GGA-PBE gives As5 Ba1 Co6 Ni3 (P6_3/mmc) a unit-cell parameter a of 6.920 Å and a cell parameter along the c axis of 10.63 Å.
RPBE gives mullite-type BiMn2O5 a unit-cell parameter a of 7.749 Å, a lattice parameter b of 8.663 Å and a cell parameter along the c axis of 5.828 Å. In the lab, it shows a = 7.53, b = 8.528, c = 5.754 Å (orthorhombic Pbam, phase P1 (magnetic ground state), 10 K, synchrotron powder XRD, on the paper's own axes).
r²SCAN predicts that Mg3 Pd3 Zn2 (Immm) has a unit-cell parameter a of 3.539 Å, a lattice parameter b of 4.109 Å, a cell parameter along the c axis of 16.89 Å, a theoretical density of 7.070 g/cm³, an average nearest-neighbor distance ⟨d_NN⟩ of 2.675 Å and an average bond length from Mg to its 12 closest atoms of 2.816 Å.
r²SCAN gives a bismuth substitutional on niobium in Nb1 Pd2 (Immm) (substitution level 1/9) a unit-cell parameter a of 2.854 Å, a lattice parameter b of 3.945 Å, a cell parameter along the c axis of 8.453 Å, a doped-site bond distance d_avg, averaged over the 12 nearest neighbours of 2.880 Å and a change in cell volume per atom of 1.825 %.
r2SCAN+D3(BJ) predicts that a phosphorus substitutional on sulfur (site 1 of 2) in Pt3 S4 Se4 Sn1 (P-3m1) (substitution level 1/16) has a unit-cell parameter a of 3.670 Å, a cell parameter along the c axis of 21.14 Å, a doped-site bond distance d_avg, averaged over the 3 nearest neighbours of 2.404 Å and a change in cell volume per atom of -1.623 %.
HSE06+D3 gives Cd1 Ge2 Na2 Se6 (Cc) a unit-cell parameter a of 7.422 Å, a lattice parameter b of 13.053 Å, a cell parameter along the c axis of 11.911 Å and an angle β between lattice vectors a and c of 98.01 degrees.
r²SCAN predicts that a copper substitutional on magnesium (site 3 of 3) in Al1 Mg2 Pt3 (Cmmm) (substitution level 1/12) has a unit-cell parameter a of 4.116 Å, a lattice parameter b of 12.35 Å, a cell parameter along the c axis of 7.043 Å, a doped-site bond distance d_avg, averaged over the 12 nearest neighbours of 2.793 Å and a change in cell volume per atom of -0.906 %.
HSE06+D3 predicts that 3R-MoS2 (R3m) has a unit-cell parameter a of 3.136 Å, a cell parameter along the c axis of 18.64 Å, a theoretical density of 5.024 g/cm³, an average nearest-neighbor distance ⟨d_NN⟩ of 2.381 Å, a smallest first-neighbour distance of molybdenum of 2.381 Å and a maximum first-shell bond length around molybdenum of 2.381 Å. When it is measured, a = 3.16, c = 18.45 Å (rhombohedral) and the density is 5.0098 g/cm³ (3R, single crystal).
HSE06+D3 predicts that Br1 Cl3 Sn1 (Pmn2_1) (at 2 GPa) has a unit-cell parameter a of 7.399 Å, a lattice parameter b of 6.480 Å, a cell parameter along the c axis of 6.103 Å, a theoretical density of 3.462 g/cm³, an average nearest-neighbor distance ⟨d_NN⟩ of 2.313 Å and a smallest first-neighbour distance of chlorine of 2.287 Å.
B3LYP gives Sc5 Si3 (P6_3/mcm) a unit-cell parameter a of 7.907 Å and a cell parameter along the c axis of 5.898 Å. Experimentally, it has a = 7.861, c = 5.812 Å (Mn5Si3 type).
r²SCAN gives Ga2 Se2 Te1 (I4_1md) a unit-cell parameter a of 7.342 Å, a cell parameter along the c axis of 10.82 Å, a theoretical density of 4.838 g/cm³, an average nearest-neighbor distance ⟨d_NN⟩ of 2.453 Å and an average bond length from Se to its 3 closest atoms of 2.458 Å. In experiments on it, a = 7.261, c = 10.72 Å (diffraction).
r²SCAN predicts that Ba1 In2 La2 Se7 (Pbam) has a unit-cell parameter a of 12.230 Å, a lattice parameter b of 13.062 Å and a cell parameter along the c axis of 4.223 Å.
r2SCAN+D3(BJ) gives Br1 O1 V1 (Pmmn) a unit-cell parameter a of 3.414 Å, a lattice parameter b of 3.750 Å, a cell parameter along the c axis of 8.414 Å, a theoretical density of 4.527 g/cm³, an average nearest-neighbor distance ⟨d_NN⟩ of 2.145 Å and an average bond length from V to its 4 closest atoms of 2.031 Å. In experiments on it, a = 3.38, b = 3.775, c = 8.425 Å (diffraction, on the paper's own axes) and the density is 4.53 g/cm³ (X-ray density).
r2SCAN+rVV10 gives HfNbSeTe3 (Pm) a unit-cell parameter a of 6.524 Å, a lattice parameter b of 3.755 Å, a cell parameter along the c axis of 6.713 Å, a theoretical density of 7.403 g/cm³, an average nearest-neighbor distance ⟨d_NN⟩ of 2.727 Å and an angle β between the conventional lattice vectors a and c of 90.43 degrees.
r²SCAN gives C2 Fe4 Ge1 Sc2 Si1 (Amm2) a unit-cell parameter a of 6.647 Å, a lattice parameter b of 3.595 Å, a cell parameter along the c axis of 10.25 Å, a theoretical density of 5.938 g/cm³ and an average nearest-neighbor distance ⟨d_NN⟩ of 1.996 Å.
HSE predicts that γ-Si3N4 (Fd-3m) has a unit-cell parameter a of 7.708 Å, a theoretical density of 4.070 g/cm³, an average nearest-neighbor distance ⟨d_NN⟩ of 1.798 Å, a smallest first-neighbour distance of silicon of 1.768 Å and a maximum first-shell bond length around silicon of 1.871 Å. In the lab, Si3N4 (Fd-3m) shows a = 7.738 Å (spinel-type high-pressure modification) and a density of 4.012 g/cm³ (γ (cubic spinel), polycrystal).
r²SCAN predicts that Ag1 Ca10 Cu1 (I4/mmm) (ε_biax = +1.2% in the (110) plane) has a unit-cell parameter a of 5.339 Å, a cell parameter along the c axis of 30.99 Å, a theoretical density of 2.151 g/cm³, an average nearest-neighbor distance ⟨d_NN⟩ of 3.463 Å, a smallest first-neighbour distance of silver of 3.184 Å and a maximum first-shell bond length around silver of 3.184 Å.
BLYP predicts that BaDy2CuO5 (Pnma) has a unit-cell parameter a of 12.367 Å, a lattice parameter b of 5.764 Å and a cell parameter along the c axis of 7.380 Å. Measurements on it find a = 12.206, b = 5.673, c = 7.136 Å (diffraction, on the paper's own axes).
r²SCAN predicts that As1 B4 N3 (P3m1) (ε_biax = +1.2% in the (0001) plane) has a unit-cell parameter a of 2.769 Å, a cell parameter along the c axis of 9.269 Å, a theoretical density of 4.321 g/cm³, an average nearest-neighbor distance ⟨d_NN⟩ of 1.617 Å, a smallest first-neighbour distance of arsenic of 1.874 Å and a maximum first-shell bond length around arsenic of 2.063 Å.
r²SCAN gives delta-Al3Ni2 (P-3m1) a unit-cell parameter a of 4.006 Å, a cell parameter along the c axis of 4.863 Å, a theoretical density of 4.873 g/cm³, an average nearest-neighbor distance ⟨d_NN⟩ of 2.420 Å, a smallest first-neighbour distance of nickel of 2.419 Å and a maximum first-shell bond length around nickel of 2.714 Å. In the lab, it shows a = 4.036, c = 4.901 Å (hexagonal) and a density of 4.76 g/cm³ (hexagonal).
SCAN predicts that CsErZnTe3 (Cmcm) has a unit-cell parameter a of 4.369 Å, a lattice parameter b of 17.057 Å and a cell parameter along the c axis of 11.571 Å. Experimentally, it has a = 4.36, b = 16.706, c = 11.534 Å (153 K, diffraction, on the paper's own axes).
r2SCANh predicts that Cl1 O8 Pb2 Se2 V1 (P2_1) has a unit-cell parameter a of 8.397 Å, a lattice parameter b of 5.285 Å, a cell parameter along the c axis of 10.783 Å and an angle β between lattice vectors a and c of 112.26 degrees. Experimentally, it has a = 8.333, b = 5.317, c = 10.71 Å (single crystal, 293 K, single-crystal X-ray diffraction, on the paper's own axes).
r²SCAN gives MgIr2Sn2 (P-3m1) (+1.5% biaxial strain in the (11-20) plane) a unit-cell parameter a of 4.504 Å, a cell parameter along the c axis of 5.515 Å, a theoretical density of 11.24 g/cm³, an average nearest-neighbor distance ⟨d_NN⟩ of 2.713 Å, a smallest first-neighbour distance of tin of 2.705 Å and a maximum first-shell bond length around tin of 2.810 Å.
r²SCAN predicts that ordered Ga0.125Al0.875N (P3m1) has a unit-cell parameter a of 3.116 Å, a cell parameter along the c axis of 20.03 Å, a theoretical density of 3.654 g/cm³ and an average nearest-neighbor distance ⟨d_NN⟩ of 1.894 Å.
rVV10 predicts that RhGa3 (P42/mnm) has a unit-cell parameter a of 6.612 Å and a cell parameter along the c axis of 6.774 Å. Measurements on it find a = 6.481, c = 6.527 Å (powder XRD).
MS2 predicts that 3C-GaP has a unit-cell parameter a of 5.459 Å. In experiments on it, a = 5.451 Å (zincblende, 300 K).
r²SCAN gives As1 In4 N2 P1 (Cm) a unit-cell parameter a of 13.13 Å, a lattice parameter b of 3.855 Å, a cell parameter along the c axis of 6.712 Å, a theoretical density of 5.881 g/cm³, an average nearest-neighbor distance ⟨d_NN⟩ of 2.284 Å and an angle β between the conventional lattice vectors a and c of 99.64 degrees.
r²SCAN gives Ca1 Ge1 Zn1 (P31m) a unit-cell parameter a of 6.956 Å and a cell parameter along the c axis of 4.371 Å.
r²SCAN predicts that C1 Ge6 Si3 (I-4m2) has a unit-cell parameter a of 3.808 Å, a cell parameter along the c axis of 27.04 Å, a theoretical density of 4.506 g/cm³ and an average nearest-neighbor distance ⟨d_NN⟩ of 2.310 Å.
r²SCAN predicts that Ag1 Au1 Sn1 (F-43m) has a unit-cell parameter a of 6.448 Å, a theoretical density of 10.49 g/cm³, an average nearest-neighbor distance ⟨d_NN⟩ of 2.792 Å and a minimum atomic pair distance r_min of 2.792 Å.
HSE predicts that Al5 As3 Se3 (Pmm2) (at 2 GPa) has a unit-cell parameter a of 3.906 Å, a lattice parameter b of 11.70 Å, a cell parameter along the c axis of 5.588 Å, a theoretical density of 3.879 g/cm³, an average nearest-neighbor distance ⟨d_NN⟩ of 2.383 Å and a smallest first-neighbour distance of arsenic of 2.419 Å.
HSEsol predicts that beta-SeCl4 has a unit-cell parameter a of 17.517 Å, a lattice parameter b of 9.801 Å, a cell parameter along the c axis of 15.968 Å and an angle β between lattice vectors a and c of 115.99 degrees.